| Element | Atomic electron affinity (eV) |
|---|---|
| Dy | 0.015 |
| Cr | 0.68 |